First-principles data

* lanthanum aluminum tantalum oxide (LaAlTa2O8) (space group #10): TASK directional harmonic mean hole mass ⟨1/m_h*⟩⁻¹ 2.381 mₑ
* Cu4HfTe4 (space group I-42m), (112) surface, ending in Cu over 2 Cu, Cu and 3 Te, from the bulk band edges: r²SCAN+rVV10 surface electron affinity (EA) 3.6 eV
* iron titanium oxide (FeTiO3) (space group #9): r²SCAN+U Fe 3d electron count per atom (filled states) 6.1, DOS-weighted average of E − E_VBM over occupied Fe 3d states -3.53 eV, Ti 3d electron count per atom (filled states) 1.9, DOS-weighted average of E − E_VBM over occupied Ti 3d states -4.87 eV, O 2p electron count per atom (filled states) 5.0, DOS-weighted average of E − E_VBM over occupied O 2p states -4.29 eV
* Ru-Co-Ni compound Ru2Co3Ni (space group #156), (11-20)-oriented surface, 5.2-Å-thick slab: PBEsol mean distance to the closest neighbouring atom 2.382 angstrom, distance between the top and bottom atomic planes of the slab 3.865 angstrom, minimum distance between any two atoms 2.305 angstrom
* NiCa2Te4O10Cl2 (space group #2): r²SCAN+U mean atoms-in-molecules (AIM) basin volume for Ca 12.0 Å³, mean atoms-in-molecules (AIM) basin volume for Ni 9.1 Å³, mean atoms-in-molecules (AIM) basin volume for Te 18.8 Å³, mean atoms-in-molecules (AIM) basin volume for Cl 29.5 Å³, mean atoms-in-molecules (AIM) basin volume for O 14.8 Å³
* strontium magnesium vanadium fluoride (SrMgVF6) (space group #163): HSE06 largest sphere-integrated V moment magnitude 2.29 μB
* Os-In compound OsIn3 (space group #136): HSE06 mean atomic volume 23 A^3/atom
* Zn2Sr2O2SeS (space group #156), hole carriers: r²SCAN with spin–orbit coupling thermopower S with 1e+18 carriers/cm³ at 900 K 616 μV/K, thermopower S with 1e+19 carriers/cm³ at 900 K 419 μV/K, thermopower S with 1e+20 carriers/cm³ at 900 K 232 μV/K, thermopower S with 1e+21 carriers/cm³ at 900 K 91 μV/K
* GaCdSbS (space group #160), vacant Ga site (VGa): r²SCAN+rVV10 with HSE06 band edges (remark: further charges may be stable) emission linewidth at room temperature for hole capture by the -2 charge state 0.22 eV
* V-Rh-Pt compound VRh2Pt (space group #123): HSEsol computed energy gap 0.0 eV
* lanthanum silver antimonide (LaAgSb) (space group #194): rSCAN mean atomic volume 27 A^3/atom
* beryllium chromium oxide (BeCr2O4) (space group #62), temperature: 300: Boltzmann equation in PET-OMat, on a structure that the potential relaxed and DFT didn't (remark: without scattering by spins) κ_ph,b (300 K, MLIP + BTE) 48.74 W/(m·K), lattice thermal conductivity κ_L in the c direction at room temperature from the phonon BTE with a machine learning interatomic potential 47.73 W/(m·K)
* neodymium copper oxide (Nd2CuO4) (space group #139), P = 1.5 GPa: PBEsol mean atomic volume 13 A^3/atom; vs observed: Nd2CuO4 (I4/mmm) at ambient pressure: volume = 13.53 Å³/atom (diffraction)
* lanthanum platinum telluride (La3PtTe2) (space group #139): r²SCAN+rVV10 ħω_p 2.39 eV, root-mean-square Fermi velocity 2.65 ×10⁵ m/s, ρ·λ 27.6 ×10⁻¹⁶ Ω m², lowest plasma frequency ω_p 1.38 eV, Drude plasma energy (maximum over directions) 2.76 eV, resistivity–mean free path product along the best axis 21.5 ×10⁻¹⁶ Ω m²
* thallium indium selenide (TlInSe2) (space group #166): r²SCAN+rVV10 shear modulus G 23 GPa, tensile modulus 59 GPa
* potassium mercury fluoride (KHg2F6) (space group #12): r²SCAN+rVV10 shortest Hg–F bond length 2.01 angstrom, shortest K–F bond length 2.59 angstrom